First-principles data

Pb2CdSn2Te5 [P4mm] by PET-MAD-S 1.6 (machine-learned potential) → frequency of the lowest Γ-point optical mode (negative values denote imaginary frequencies) -41.64 cm^-1
Zr3Al [Pm-3m], at 8 GPa by DFT (r2SCAN) → electrical resistivity at 300 K 30.8 μΩ cm [experiment: Zr3Al (Pm-3m) at ambient pressure: resistivity 93 μΩ cm (293 K)]
RbO3Cl [R3m] by DFT (PBEsol) → bulk modulus B0 16 GPa
MgS2O7 [P-1, triclinic] by DFT (PBE) → net magnetization 0.00 Bohr magnetons per atom
Sc2C [P-3m1, trigonal] by DFT (PBEsol) → D(E) averaged from about 0.2 eV below to about 0.2 eV above EF 0.894 states/eV per atom, mean Fermi velocity ⟨vF⟩ 2.161 10⁵ m/s, orientationally averaged unscreened plasma frequency 2.760 eV, in-plane Drude plasma frequency 3.146 eV, bare c-axis plasma frequency ωp,c 1.748 eV, product of resistivity and electron mean free path, averaged over directions 15.21 10⁻¹⁶ Ω m²
Ge2N2O [Imm2, orthorhombic], +3% strain along the [010] axis, no transverse cell relaxation by GLLB-SC → CBM effective mass 0.33 m₀
HfWCN [P3m1, trigonal] by DFT (PBEsol) → frequency of the lowest Γ-point optical mode (negative values denote imaginary frequencies) 125.0 cm^-1
ZnAl2S4 [I-42m, tetragonal] by r2SCAN, quasi-harmonic to first order → mean linear thermal expansion coefficient at 300 K from r2SCAN 6.6 ×10⁻⁶ K⁻¹, linear thermal expansivity α averaged from 300 K to 1000 K using the r2SCAN meta-GGA 7.6 ×10⁻⁶ K⁻¹, mode-averaged Grüneisen parameter at 300 K calculated with the r²SCAN functional 0.61
Rb3Mn4CuP4 [Amm2] by DFT (r2SCAN) → calculated energy band gap 0.00 eV
SrHgO2 [R-3m, rhombohedral], +1.5% biaxial strain parallel to (0001) by HSE06@PBE → calculated energy band gap 3.88 eV
ordered Mg0.5Hg0.5S [P-4m2, tetragonal] by RPBE+SOC → CBM effective mass 0.17 m₀
w-BN by GW (G0W0 from PBE) → calculated lowest direct bandgap 10.24 eV [experiment: BN (hexagonal layered, P63/mmc): smallest direct gap 6.36 eV (film, 300 K, photocurrent excitation spectroscopy)]
RbNaHfF6 [F-43m, cubic] by DFT (r2SCAN) → theoretical density 4.22 g/cm³, E_compound − E_competing phases 20 meV atom⁻¹, cohesion energy 5.16 eV per atom
Yb5Pt3 [P63/mcm, hexagonal] by DFT (r2SCAN) → enthalpy of formation -1.07 eV per atom
PBr2Cl [Pnma, orthorhombic] by r2SCAN+D4 → theoretical density 2.98 g/cm³, E_compound − E_competing phases 3 meV atom⁻¹
BaGa2O4 [Cc, monoclinic] by DFT (LDA) → hole effective mass mh* harmonically averaged over directions 1.427 m₀